{"formula": "rhombohedral ordered AuSb₀.₅As₀.₅", "sg": "R-3m", "xc": "DFT (r2SCAN)", "mean atomic volume [Å3/atom]": 21}
{"formula": "orthorhombic Ir₃VMg₂", "sg": "Cmmm", "xc": "DFT (r2SCAN)", "mean atomic volume [Å3/atom]": 14}
{"formula": "TiIrSn", "sg": "Pnma", "xc": "DFT (r2SCAN)", "mean atomic volume [Å3/atom]": 18}
{"formula": "cubic caesium iodide", "sg": "Fm-3m", "xc": "PET-OMAD-S (machine-learned potential)", "mean atomic volume [Å3/atom]": 56, "measured": "CsI (Pm-3m): volume = 47.62 Å³/atom (diffraction)"}
{"formula": "orthorhombic InB₃P₂As₂", "sg": "Amm2", "xc": "TM", "mean atomic volume [Å3/atom]": 16}
{"formula": "monoclinic RuPr₃I₃", "sg": "P2₁/m", "xc": "r2SCAN+rVV10", "mean atomic volume [Å3/atom]": 35}
{"formula": "monoclinic Pb₂Zr₂S₇Se", "sg": "Cm", "case": "under 4 GPa pressure", "xc": "DFT (PBEsol)", "mean atomic volume [Å3/atom]": 22}
{"formula": "orthorhombic Fe₂Y₅Te₂", "sg": "Cmcm", "xc": "r2SCAN+rVV10", "mean atomic volume [Å3/atom]": 25, "measured": "volume = 25.20 Å³/atom (diffraction)"}